Calculated properties

[r2SCAN+SOC] Hf1 O1 Se1 in P2_13, no. 198, hole carriers: Seebeck coefficient at 900 K and a carrier concentration of 1e+18 cm⁻³ = 674 uV/K, Seebeck coefficient at 900 K and a carrier concentration of 1e+19 cm⁻³ = 476 uV/K, Seebeck coefficient at 900 K and a carrier concentration of 1e+20 cm⁻³ = 282 uV/K, Seebeck coefficient at 900 K and a carrier concentration of 1e+21 cm⁻³ = 117 uV/K
[DFT-r2SCAN] Sc2V4Ge3C3 in C2/c: Sc 3d partial density of states at the Fermi level per eV per Sc atom = 0.43, V 3d partial density of states at the Fermi level per eV per V atom = 1.25, Ge 4s partial density of states at the Fermi level per eV per Ge atom = 0.028, Ge 4p partial density of states at the Fermi level per eV per Ge atom = 0.19, C 2p partial density of states at the Fermi level per eV per C atom = 0.067
[DFT-r2SCAN] Hf5 Zn3 in P4/mmm, no. 123, -3% biaxial strain in the (001) plane: out-of-plane strain ε_⊥ for the (001) orientation = 4.619 %
[DFT-r2SCAN] Y2Rh2In3 in C2/m (remark: metallic, and in good metals electrons carry most of the heat): ratio of bulk modulus to shear modulus = 2.63, compressional wave velocity = 4.29 km s⁻¹, v_t = 2.16 km s⁻¹, average elastic wave velocity v_m = 2.42 km s⁻¹, Debye temperature = 259 K, amorphous limit of the lattice thermal conductivity = 0.62 W/(m·K)
[r2SCAN+U] Mo1 O5 P1 in Cc, no. 9: hole effective mass at 27° from the a axis = 4.6 m₀, effective hole mass along a direction tilted 27° from the normal to the a–b plane = 11 m₀, hole effective mass along [010] = 18 m₀
[DFT-r2SCAN] Y5Ge1.5In1.5 in P6_3/mcm, no. 193, random-alloy phase: mixing enthalpy = 10.5 meV/atom, symmetric Margules parameter W = 0.112 eV per shared site, mass per unit volume = 5.52 g cm⁻³, (V − V_Vegard)/V_Vegard = 0.2 %
[rVV10] As2 O4 Sr3 Te2 in R-3m, no. 166: hole effective mass (harmonic mean over directions) = 0.296 m₀
[PET-OMAD-S (machine-learned potential)] AgSO4 in P-1, +3% biaxial strain in the (010) plane: strain energy = 2.611 meV/atom, direction-averaged in-plane stress σ_ip (positive for tension) = 0.965 GPa
[r2SCAN+U] chromium tantalate in P2/m, no. 10: shear elastic modulus = 72 GPa, Young's modulus of elasticity = 189 GPa [observed: CrTaO4 (alloy, P42/mnm): shear modulus = 107 GPa, Young's modulus = 268 GPa]
[r2SCAN+rVV10 with HSE06 band edges] Ca6Bi2AsP in P21/c, interstitial H: transition level (1+/1-) above E_v = 0.45 eV, transition level (1+/1-) below E_c = 0.92 eV
[r2SCAN+rVV10] 1L-MoS2 in contact with Pb (100): W_ad (unrelaxed) = 0.386 J m⁻², interlayer distance = 3.207 angstrom, contact work function = 3.970 eV, change in E_vac after adding the 2D layer = 0.590 eV
[PBEsol+SOC] Ta3 W1 in P4/mmm, no. 123: TCR at 300 K = 0.35 % per K, 77 K resistivity = 1.8 μΩ cm, electrical resistivity ρ at 300 K of a 8 nm wire oriented along the most favourable of the three axes = 16 μΩ cm, electronic mean free path λ at T = 300 K weighted by contribution to the current = 5.5 nm, transport relaxation time τ_tr (Drude model, 300 K) = 7.1 fs, electronic thermal conductivity from the Wiedemann–Franz law at 300 K = 69 W/(m·K)
[PET-OMAD-S (machine-learned potential)] AuCd5 in P21/m (remark: doubtful: it relaxed to a cell whose proportions differ from the given one's by over 8%): ΔH_f = -0.1 eV/atom
[r2SCAN+rVV10] C12H8N6O2S2 in P-1: mean Bader atomic volume of carbon = 9.3 Å³, mean Bader atomic volume of hydrogen = 5.4 Å³, mean Bader atomic volume of oxygen = 15.3 Å³, mean Bader atomic volume of nitrogen = 14.2 Å³, mean Bader atomic volume of sulfur = 19.4 Å³
[DFT-r2SCAN] Ni5IrCu2 in Immm: magnitude of m_s(Ni) with SOC = 0.65 μB, magnitude of m_s(Ir) with SOC = 0.57 μB, net spin moment μ_S from a spin-orbit calculation = 3.61 μB per formula unit
[DFT-r2SCAN] B4 Cr1 W3 in Imm2, no. 44: shear elastic modulus = 219 GPa, Young's modulus of elasticity = 537 GPa, lateral contraction ratio ν = 0.23, mass per unit volume = 13.5 g cm⁻³, K = 326 GPa, universal elastic anisotropy index = 0.10
[DFT-r2SCAN] Ca3 O12 Ti4 Y1 in Pm, no. 6, (0 0 1)-oriented surface, 2 O termination above Y: E_vac − E_F = 3.0 eV
[DFT-r2SCAN] Ni1 Pd1 Sn1 in P2_1/m, no. 11: elastic modulus c44 = 64.4 GPa, elastic modulus c55 = 38.9 GPa, elastic modulus c66 = 60.8 GPa, elastic modulus c15 = -10.3 GPa, elastic modulus c25 = -10.3 GPa, elastic modulus c35 = -28.2 GPa
[r2SCAN+rVV10 shifted to the HSE06 gap] Rb2OsCl4F2 in I4/mmm: theoretical absorption onset relative to the band gap = 1.06 eV, direct absorption onset at α = 10 μm⁻¹ = 4.96 eV, coefficient of direct absorption for 589 nm light = 0.00 per μm, ideal solar cell efficiency for a 0.5 μm thick absorber with direct absorption only = 1.1 %
[r2SCAN+D3(BJ)] CuInI4 in C2/m, at 4 GPa: mean atomic volume = 29 A^3/atom
[r2SCAN shifted to the HSE06 gap] O6 Rh1 Y2 Zn1 in P2_1/c, no. 14: refractive index for 589 nm light polarised parallel to the b-axis = 1.29, refractive index at 589 nm for light polarized at 49° to a = 1.64, RI at 589 nm (14° from the c axis) = 2.83
[r2SCAN+rVV10] 1L-SnS in contact with Cr (110) (remark: the sheet didn't stay whole): W_ad (unrelaxed) = 4.41 J m⁻², contact work function = 4.98 eV, change in E_vac after adding the 2D layer = -0.535 eV
[DFT-r2SCAN] Ag1 Cu1 In2 S1 Se1 Te2 in P1, no. 1: ΔH_f = -0.4 eV/atom
[r2SCAN+rVV10 with HSE06 band edges] Fd-3m ZnGa2O4(111) on Pnna BiTaO4(010): valence band step from BiTaO4 to ZnGa2O4 = -0.263 eV, conduction band step from BiTaO4 to ZnGa2O4 = -0.0576 eV